First-principles data

When pyrite-type RuTe$_2$ (at 1 gigapascals) is calculated with DFT (r2SCAN), the lowest optical phonon at the zone centre (negative if imaginary) is 105.5 cm⁻¹, the mean linear thermal expansion coefficient at 300 K is 7.221 10⁻⁶/K, the mean Grüneisen parameter at 300 K is 1.533, the heat capacity at constant pressure at 300 K is 71.49 J/(mol K) and the entropy at 298.15 K is 96.87 J/(mol K). As measured, RuTe2 (Pa-3) at ambient pressure has a heat capacity of 72.42 J/(mol K) (powder, 298.15 K, adiabatic calorimetry) and a standard entropy of 94.95 J/(mol K) (powder, 298.15 K, adiabatic calorimetry).
We ran a learned potential, quasi-harmonic to first order, at constant pressure, on a structure that the potential relaxed and DFT didn't on ZnPbCs$_2$F$_6$ [Fm$\bar{3}$m] and found that its heat capacity at constant pressure at 300 K by a learned potential is 238 J/(mol K).
When Sn$_3$Ba$_9$N$_2$ [P$\bar{3}$m1] is calculated with DFT (r2SCAN), the energy above hull is 0.0 meV/atom, the cohesive energy is 3.44 eV/atom, the states at Fermi level is 0.17 per eV per atom, the unenhanced Sommerfeld coefficient is 5.5 mJ/(mol K²), the density is 5.26 g/cm³ and the formation energy with spin-orbit coupling is -0.753 eV/atom.
When Sn$_2$ZrSe$_4$ [Pbam] is calculated with r2SCAN+rVV10, the vibrational entropy (50 K) is 58.8 J/(mol K), the vibrational entropy (100 K) is 131.6 J/(mol K), the vibrational entropy (200 K) is 235.2 J/(mol K), the vibrational entropy (298 K) is 301.0 J/(mol K), the vibrational entropy (600 K) is 420.7 J/(mol K) and the vibrational entropy (1000 K) is 509.6 J/(mol K).
We ran PBEsol+DMFT on Ni$_5$VAs [P4/mmm] and found that its electronic heat capacity coefficient γ is 37.618 mJ/(mol K²).
When RhLiNaO$_3$ [C2/m] is calculated with DFT (r2SCAN), the energy above hull is 13 meV/atom, the cohesive energy is 4.26 eV/atom, the states at Fermi level is 0.56 per eV per atom, the unenhanced Sommerfeld coefficient is 7.98 mJ/(mol K²) and the density is 4.97 g/cm³.
We ran DFT (r2SCAN) on CoZr$_4$ [I4/m] and found that its energy above hull is 50 meV/atom, its cohesive energy is 5.57 eV/atom, its states at Fermi level is 1.00 per eV per atom, its unenhanced Sommerfeld coefficient is 11.80 mJ/(mol K²) and its density is 6.85 g/cm³.
When AlNiY$_2$ [P4/mmm] is calculated with PBEsol+DMFT, the electronic heat capacity coefficient γ is 7.120 mJ/(mol K²).
When FeAl(BO3)2 [R-3] is calculated with r2SCAN+U, the isochoric heat capacity (50 K) is 6 J/(mol K), the isochoric heat capacity (100 K) is 35 J/(mol K), the isochoric heat capacity (200 K) is 102 J/(mol K), the isochoric heat capacity (298 K) is 146 J/(mol K), the isochoric heat capacity (600 K) is 208 J/(mol K) and the isochoric heat capacity (1000 K) is 232 J/(mol K).
We ran DFT (r2SCAN) on Sr2Ag16In [R3m] and found that its energy above hull is 18 meV/atom, its cohesive energy is 2.85 eV/atom, its states at Fermi level is 0.35 per eV per atom, its unenhanced Sommerfeld coefficient is 15.8 mJ/(mol K²) and its density is 8.69 g/cm³.
We ran PBEsol+DMFT on HfCo$_2$Si$_2$ [I4/mmm] ((100)-plane biaxial strain: -3%) and found that its electronic heat capacity coefficient γ is 8.520 mJ/(mol K²).
When La3SnN2 [Pmmn] is calculated with r2SCAN, harmonic, the ratio of the lowest phonon gap's upper edge to its lower (1 if there is no gap) by r2SCAN is 1.3, the zero-point energy by r2SCAN is 35.8 meV per atom and the vibrational entropy at 298 K by r2SCAN is 211.2 J/(mol K).
When Hf2MoPt [Fm-3m] is calculated with DFT (r2SCAN), the energy above hull is 16 meV/atom, the cohesive energy is 6.68 eV/atom, the states at Fermi level is 0.33 per eV per atom, the unenhanced Sommerfeld coefficient is 3.12 mJ/(mol K²), the density is 15.11 g/cm³ and the formation energy with spin-orbit coupling is -0.678 eV/atom.
We ran r2SCAN+rVV10 on amorphous Si$_{74}$N$_{17}$O$_9$ (mass density 2.383 g cm⁻³) (remark: a learned potential made the glass) and found that its vibrational entropy at 300 K is 2.04 k_B per atom and its zero-point energy is 76.9 meV/atom.
We ran DFT (r2SCAN) on CaB$_2$O$_4$-I and found that its vibrational entropy (50 K) is 5.6 J/(mol K), its vibrational entropy (100 K) is 25.2 J/(mol K), its vibrational entropy (200 K) is 67.9 J/(mol K), its vibrational entropy (298 K) is 105.0 J/(mol K), its vibrational entropy (600 K) is 191.1 J/(mol K) and its vibrational entropy (1000 K) is 268.8 J/(mol K). Experiment gives it a standard entropy of 104.85 J/(mol K) (single crystal, 298 K).
When AgLaSrSe$_3$ [Pnma] is calculated with r2SCAN+rVV10, the vibrational entropy (50 K) is 39.0 J/(mol K), the vibrational entropy (100 K) is 105.6 J/(mol K), the vibrational entropy (200 K) is 196.2 J/(mol K), the vibrational entropy (298 K) is 253.8 J/(mol K), the vibrational entropy (600 K) is 356.4 J/(mol K) and the vibrational entropy (1000 K) is 432.6 J/(mol K).
When amorphous Se$_{78}$Sb$_{17}$Ge$_5$ is calculated with r2SCAN+rVV10 (remark: a learned potential made the glass), the vibrational entropy at 300 K is 5.34 k_B per atom and the zero-point energy is 23.7 meV/atom.
When Ni2GeO4 [Fd-3m] is calculated with r2SCAN+U, the volume at 300 K is 10.09 Å³/atom, the density at 300 K is 5.97 g/cm³, the static bulk modulus is 208 GPa, the bulk modulus at 0 K is 202 GPa, the bulk modulus at 300 K is 200 GPa and the heat capacity at constant pressure at 300 K is 130.9 J/(mol K). In experiments on it, the bulk modulus is 203 GPa.
When amorphous Zn50In31W19 oxide is calculated with r2SCAN+rVV10 (remark: a learned potential made the glass), the vibrational entropy at 300 K is 2.78 k_B per atom and the zero-point energy is 63.1 meV/atom.
When WNb$_2$Ta$_5$ [Pbam] is calculated with DFT (r2SCAN), the energy above hull is 64 meV/atom, the cohesive energy is 7.55 eV/atom, the states at Fermi level is 0.97 per eV per atom, the unenhanced Sommerfeld coefficient is 18.40 mJ/(mol K²), the density is 14.82 g/cm³ and the formation energy with spin-orbit coupling is 0.028 eV/atom.
We ran DFT (r2SCAN) on Mo$_2$WTi$_3$B$_4$ [Amm2] and found that its energy above hull is 37 meV/atom, its cohesive energy is 6.50 eV/atom, its states at Fermi level is 0.34 per eV per atom, its unenhanced Sommerfeld coefficient is 8.0 mJ/(mol K²), its density is 8.27 g/cm³ and its formation energy with spin-orbit coupling is -0.685 eV/atom.
When RhCaSi$_4$ [C2/m] is calculated with DFT (r2SCAN), the energy above hull is 78 meV/atom, the cohesive energy is 4.83 eV/atom, the states at Fermi level is 0.30 per eV per atom, the unenhanced Sommerfeld coefficient is 4.26 mJ/(mol K²) and the density is 3.98 g/cm³.
When RbCeCoSe3 [Cmcm] is calculated with r2SCAN+rVV10, the energy above hull is 19 meV/atom, the cohesive energy is 4.47 eV/atom, the states at Fermi level is 0.41 per eV per atom, the unenhanced Sommerfeld coefficient is 5.82 mJ/(mol K²) and the density is 5.02 g/cm³.
When zinc-blende CdSe [F-43m] is calculated with DFT-PBEsol, the mean Grüneisen parameter at 300 K is 0.437, the heat capacity at constant pressure at 300 K is 48.20 J/(mol K) and the entropy at 298.15 K is 86.24 J/(mol K). When CdSe (P63mc) is measured, the heat capacity is 48.46 J/(mol K). When CdSe (hexagonal, P63mc) is measured, the standard entropy is 83.3 J/(mol K) (298 K).